Experimentally, TaP (I41md) has a resistivity of 77.98 μΩ cm (single crystal, in the basal plane, 300 K, dc transport in a PPMS). According to r2SCAN, tantalum phosphide (space group P-6m2) (remark: doubtful) has a resistivity from phonons at 300 K (in the basal plane) of 28.50 μΩ cm, a resistivity from phonons at 300 K (along c) of 12.22 μΩ cm, an electron-phonon coupling constant λ of 0.077 and an electrons' mean free path at 300 K of 26.57 nm.
At the r2SCAN level, SrNaP (space group Pnma) shows a volume of 25.5 Å³ per atom.
At the r2SCAN, with polar phonons by Feynman's polaron level, β-tellurium trioxide shows a mass of the electrons' large polaron of 0.705 mₑ.
At the r2SCAN+rVV10 level, WTi2B2C2 (space group P-6m2) shows an energy of formation of -0.63 eV per atom.